DFT results

YTiGa (P4/nmm) | DFT-PBEsol (remark: without LO-TO splitting) | maximum zone-center phonon frequency (no LO-TO splitting) 252 cm-1
rock-salt MgS (Fm-3m) | DFT-r2SCAN (remark: without LO-TO splitting) | maximum zone-center phonon frequency (no LO-TO splitting) 237 cm-1; vs experiment: highest zone-centre phonon 240 cm⁻¹ (infrared spectroscopy)
cubic Li2S, at 20 GPa | DFT-PBEsol (remark: without LO-TO splitting) | maximum zone-center phonon frequency (no LO-TO splitting) 539 cm-1; vs experiment: Li2S (Fm-3m) at ambient pressure: highest zone-centre phonon 373 cm⁻¹ (powder, Raman spectroscopy)
rocksalt TaC (Fm-3m, #225), at 5 GPa | DFT-PBEsol (remark: without LO-TO splitting) | maximum zone-center phonon frequency (no LO-TO splitting) 578 cm-1
CaZnO2 (I41/amd, #141) | SevenNet-0 (machine-learned potential) (remark: without LO-TO splitting) | maximum zone-center phonon frequency (no LO-TO splitting) 475 cm-1
NbAlC (P4/nmm, #129) | DFT-PBEsol (remark: without LO-TO splitting) | maximum zone-center phonon frequency (no LO-TO splitting) 606 cm-1
ScTaO4 (I-4m2, #119) | DFT-PBEsol (remark: without LO-TO splitting) | maximum zone-center phonon frequency (no LO-TO splitting) 676 cm-1
CaGe2 (P-3m1, #164) | DFT (LDA) (remark: without LO-TO splitting) | maximum zone-center phonon frequency (no LO-TO splitting) 237 cm-1
zincblende BeS | DFT-PBE (remark: without LO-TO splitting) | maximum zone-center phonon frequency (no LO-TO splitting) 557 cm-1
TaW2MoC4 (Pmm2, #25) | DFT-PBEsol (remark: without LO-TO splitting) | maximum zone-center phonon frequency (no LO-TO splitting) 747 cm-1
Li2MgSnGe2 (R3m, #160) | PET-MAD-S 1.6 (machine-learned potential) (remark: without LO-TO splitting) | maximum zone-center phonon frequency (no LO-TO splitting) 321 cm-1
AgSn (P-3m1, #164) | DFT-r2SCAN (remark: without LO-TO splitting) | maximum zone-center phonon frequency (no LO-TO splitting) 143 cm-1